Calculations on Y2Ni4SnSi3 in Amm2 with PBEsol+DMFT yield an electronic specific-heat coefficient γ of 16.38 mJ/(mol K²).
Calculations on BaSrCaFeO6 in I-4m2 with PBEsol+DMFT yield an electronic specific-heat coefficient γ of 60.48 mJ/(mol K²).
With PBEsol+DMFT, we obtain for strontium molybdenum trioxide (SrMoO3) in Imma, #74 (ε$_{biax}$ = +0.8% in the (001) plane) an electronic specific-heat coefficient γ of 6.660 mJ/(mol K²). In experiments on SrMoO3 (Imma), the Sommerfeld coefficient is 7.9 mJ/(mol K²) (roughly, from the heat capacity, on single crystals).
With PBEsol+DMFT, we obtain for ZrMoSnSe6 in P3m1 an electronic specific-heat coefficient γ of 5.553 mJ/(mol K²).